Calculated properties

TaNb6Zn (Pm-3) by HSE06 => calculated band gap 0.00 eV
CrV3P4 (Pm), +2% biaxial strain in the (001) plane by HSEsol => density of states within about 0.2 eV of the Fermi level 0.418 states/eV per atom, energy relative to the unstrained cell 9.309 meV/atom, mean in-plane stress, positive in tension 5.624 GPa
Imma Zn2SnO4(100) [spinel (110)] on Fm-3m Mg2Si(110) by r2SCAN+rVV10 => work of separation 2.37 J/m², shortest distance across 1.78 Å
fayalite (ferrous orthosilicate) by r2SCAN+U => volume 11.1 Å³/atom; vs measured: volume = 10.96 Å³/atom (296 K, diffraction)
rutile manganese difluoride (P4_2/mnm) by MS2 => bulk modulus 93 GPa; vs measured: bulk modulus = 88.3 GPa (single crystal, Voigt-Reuss-Hill average of measured single-crystal constants)
Ra2Zn2Sb2O (P63/mmc), 121Sb Mössbauer spectrum by r2SCAN+rVV10 => isomer shift against InSb (Sb) 1.14 mm/s, quadrupole coupling (Sb) 9.07 mm/s, field gradient Vzz (Sb) -20.7 ×10²¹ V/m², field gradient's asymmetry (Sb) 0.00
Al2TeS2 (I4_1md) by r2SCAN+rVV10 and r2SCAN => electron Frohlich coupling 0.730, electron polaron binding 32 meV, electron polaron mass 0.52 m_e, hole Frohlich coupling 1.69, hole polaron binding 75 meV, hole polaron mass 3.1 m_e
C13H12Cl2O6Zn (P-1) by r2SCAN+rVV10 => electron density of states mass 6.1 m_e, effective density of conduction states at 300 K 3.8e+20 per cm³, distance to the next conduction band 0.26 eV, hole mass 34 m_e, hole density of states mass 14 m_e, effective density of valence states at 300 K 1.3e+21 per cm³
Sr(OH)Cl·4H2O (P-1), electrons in the conduction band by HSE06 + spin-orbit coupling => Seebeck coefficient at 600 K (doping 1e+18 per cm³) -497 μV/K, Seebeck coefficient at 600 K (doping 1e+19 per cm³) -301 μV/K, Seebeck coefficient at 600 K (doping 1e+20 per cm³) -126 μV/K
LaPtAlO6 (P312), at 300 K by r2SCAN => frequency below which heat is carried (50%) 61 cm-1, frequency below which heat is carried (90%) 173 cm-1
zinc diazide(001) (P2_1/c), N termination above N, N (out of 3 N), N, 2 N (out of 3 N), Zn and N, from the bulk band edges by r2SCAN+rVV10 => surface ionization energy 7.36 eV
LuZrTi2P2 (I4mm) by r2SCAN => lowest optical phonon at the zone centre (negative if imaginary) 128.6 cm⁻¹